Calculated properties

Nb₂WAu₂ intermetallic (I4/mmm)
functional: MACE-MPA-0 (machine-learned potential)
cell volume per atom: 17.5 Å^3/atom

KCePuS4 (Imma)
functional: r2SCAN+rVV10
cell volume per atom: 30.3 Å^3/atom

MgTiTeO6 (P312)
functional: PBE0
cell volume per atom: 11.2 Å^3/atom

In₆Ga₂Sn intermetallic (C2/m)
functional: r²SCAN
cell volume per atom: 25.2 Å^3/atom

AcMg₂VN₄ (actinium magnesium vanadium nitride) (Pmn2₁)
functional: r²SCAN
cell volume per atom: 14.4 Å^3/atom

C₁₄H₈ClNO₂ (P2₁2₁2₁), 1.5 GPa
functional: MACE-MPA-0+D3(BJ) (machine-learned potential)
remark: doubtful: it relaxed to a cell whose proportions differ from the given one's by over 8%
cell volume per atom: 10.2 Å^3/atom
observed: C14H8ClNO2 (P212121) at ambient pressure: volume = 10.99 Å³/atom (294 K, diffraction)

YAl intermetallic (Cmcm)
functional: r²SCAN
cell volume per atom: 25.6 Å^3/atom

Fe₂IrPd₂Pt₂ intermetallic (C2/m)
functional: r²SCAN
cell volume per atom: 14.4 Å^3/atom

Tl4RaSe7 (Pmn21)
functional: r2SCAN+rVV10
cell volume per atom: 30.7 Å^3/atom

Bi2TeSe2 (Immm)
functional: r2SCAN+rVV10
cell volume per atom: 33.4 Å^3/atom
observed: Bi2TeSe2 (R-3m): volume = 29.43 Å³/atom (diffraction)

FeSn₄ intermetallic (P4/mcc)
functional: MS1
cell volume per atom: 22.1 Å^3/atom

β-CCuNS (R3m)
functional: PET-OMAD-S (machine-learned potential)
cell volume per atom: 16.6 Å^3/atom
observed: CCuNS (Pbca): volume = 16.53 Å³/atom (diffraction)

Ce(HSeO3)(SeO3) (Pca21)
functional: r2SCAN+rVV10
cell volume per atom: 13.9 Å^3/atom

C₁₅H₁₂S₈ (P2₁/c)
functional: r2SCAN+rVV10
cell volume per atom: 12.7 Å^3/atom

Al₂HgSeTe₃ (P1)
functional: HSE06
cell volume per atom: 31.2 Å^3/atom

Ce₂ZrS₅ (cerium zirconium sulfide) (Pnma)
functional: r²SCAN
cell volume per atom: 21.7 Å^3/atom

CsCuO (cesium copper oxide) (Cmcm)
functional: r2SCAN+rVV10
cell volume per atom: 25.2 Å^3/atom
observed: volume = 25.60 Å³/atom (diffraction)

Ga₃InP₂Sb₂ (Pm), -1.5% axial strain in the [100] direction
functional: r2SCAN+SOC
cell volume per atom: 25.4 Å^3/atom

Cu₂HfPdSc₂Zn₃ (Amm2), +1.5% equibiaxial strain in (001)
functional: r²SCAN
cell volume per atom: 16.5 Å^3/atom

Ge₃Nb₂SiTa₄Zr₂ (I4mm), -0.8% axial strain in the [001] direction
functional: PET-OMAD-S (machine-learned potential)
cell volume per atom: 17.3 Å^3/atom

Mg₃MnO₄ (magnesium manganese oxide) (Pmmm), +0.8% equibiaxial strain in (010)
functional: r²SCAN
cell volume per atom: 9.8 Å^3/atom

Cd₂SeTe (I4̄2d)
functional: SCAN+rVV10
cell volume per atom: 31.3 Å^3/atom

ScMnCu4In2 (P4/mmm)
functional: r²SCAN
cell volume per atom: 15.5 Å^3/atom

Ag4SeF2 (P2/m)
functional: vdW-DF-cx
cell volume per atom: 17.8 Å^3/atom